First-principles data

## xenotime YPO4, geometry optimized with r2SCAN
PBE0 results
calculated band gap: 8.60 eV
experiment: optical gap = 8.55 eV (powder, 7 K, exciton peak in VUV luminescence excitation spectrum)

## CaAg(CO3)2 (C2/c)
HSE06 results
calculated band gap: 1.50 eV